First-principles data

* fluorite TiO2: PBEsol direction-averaged optical dielectric constant 10.03, isotropically averaged refractive index n(λ → ∞) 3.166, signed birefringence (nε − nω) 0.000 [experiment: TiO2 (anatase, I41/amd): refractive index = 2.5; TiO2 (phase not stated): size of the birefringence = 0.287 (single crystal); TiO2 (rutile, P42/mnm): electronic permittivity = 7.37 (weighted mean over directions)]
* trigonal TiNbN2 in P321: MACE-MPA-0 (machine-learned potential) Hill shear modulus 107.1 GPa, modulus of elasticity (Hill average) 285.1 GPa, elastic constant C11 427.9 GPa, elastic constant C12 238.7 GPa, elastic constant C13 168.3 GPa, elastic constant C33 525.4 GPa
* beta-CoAl: PBE (remark: without LO-TO splitting) top zone-centre optical mode 339 cm-1
* tetragonal CdZnS2 in P-4m2, under 0.5 GPa pressure: PBEsol lowest optical-branch frequency at the BZ center (negative for an imaginary mode) 60.87 cm-1, directionally averaged lattice thermal conductivity κL at 300 K 14.20 W m⁻¹ K⁻¹, in-plane (⊥ c) lattice thermal conductivity at 300 K 14.58 W m⁻¹ K⁻¹, c-axis κ_lat at 300 K 13.44 W m⁻¹ K⁻¹, average lattice thermal conductivity of the isotopically pure crystal at 300 K 15.17 W m⁻¹ K⁻¹
* Ba9Mn2O9 in I4/mmm: r²SCAN density of states at the Fermi level 0.145 per eV per atom
* LiAlH4 in I-4: r²SCAN net magnetic moment μ 0.00 Bohr magnetons per atom
* monoclinic NaNbCl6 in P21/c, sheet, N = 2 layers: r²SCAN+D3(BJ) energy of cleavage 0.23 J/m²
* PbSiO3 in P212121: PBE ρ_calc 5.65 g cm⁻³, formation energy with respect to competing phases 10 meV atom⁻¹, atomization energy per atom 5.52 eV atom⁻¹ [experiment: PbSiO3 (phase not stated): density = 6.49 g/cm³ (given as specific gravity)]
* cubic IrCuBe2 in Fm-3m: PBEsol ρ_calc 11.25 g cm⁻³, density of states at the Fermi level 0.29 per eV per atom
* trigonal TaNbCN in P3m1, superlattice period 4 + 4: PBEsol DOS near EF (about ±0.4 eV) 0.352 states/eV per atom
* LiCd in P63/mmc: r²SCAN volume per atom 19.4 Å3/atom
* triclinic NiCoV2O6 in P1: r²SCAN+rVV10 ρ_calc 5.44 g cm⁻³, atomization energy per atom 5.78 eV atom⁻¹
* trigonal Cs4Ag4Te3Cl2 in P3m1: r²SCAN ΔEf -1.07 eV atom⁻¹
* cubic YSn3: PBEsol volume per atom 25.1 Å3/atom
* monoclinic Mn3FeBeB3 in Pm: r²SCAN ρ_calc 6.35 g cm⁻³, atomization energy per atom 4.92 eV atom⁻¹, density of states at the Fermi level 0.203 per eV per atom
* tetragonal EuAlHO2 in P4/mmm: r²SCAN net magnetic moment μ 1.40 Bohr magnetons per atom
* AuAg2Sn in P-6m2: PBEsol elastic constant C13 82.76 GPa, elastic constant C33 150.1 GPa, elastic constant C44 9.14 GPa, isotropically averaged Drude plasma energy 8.254 eV, free-carrier plasma energy in the ab plane 8.654 eV, unscreened plasma frequency along c 7.388 eV
* TiSiS in I4/mmm: PBEsol with the coupling to phonons Sommerfeld coefficient 5.10 mJ/(mol K²)
* rhombohedral ZnPtF6 in R-3: r²SCAN electron Fröhlich coupling constant α 4.40, binding energy of the large electron polaron 225.2 meV, Fröhlich hole–LO-phonon coupling constant α 4.99, binding energy of the large hole polaron 258.0 meV, average LO phonon energy 48 meV, clamped-ion dielectric constant ε∞ for polaron modeling 3.02
* TiNiGe half-Heusler: WC reciprocal of the direction-averaged inverse hole effective mass 0.874 mₑ
* monoclinic Ca3PdSi in C2/m: r²SCAN calculated electronic band gap 0.00 eV
* Rb2SnI6 in Fm-3m: HSE06 calculated electronic band gap 0.69 eV
* zinc-blende AlAs in F-43m, -0.8% uniaxial strain along [001]: PET-OMAD-S (machine-learned potential) directionally averaged lattice thermal conductivity κL at 300 K 63.92 W m⁻¹ K⁻¹, in-plane (⊥ c) lattice thermal conductivity at 300 K 64.08 W m⁻¹ K⁻¹, c-axis κ_lat at 300 K 63.61 W m⁻¹ K⁻¹, average lattice thermal conductivity of the isotopically pure crystal at 300 K 63.92 W m⁻¹ K⁻¹ [experiment: unstrained AlAs (F-43m): thermal conductivity = 84 W/(m K) (bulk, approximate value), thermal conductivity = 98 W/(m K) (300 K), thermal conductivity = 0.9 W/(cm K) (300 K, lattice part)]
* rhombohedral NaNCO in R3m, +2% isotropic strain within the (0001) plane: PBEsol calculated minimum direct band gap 4.554 eV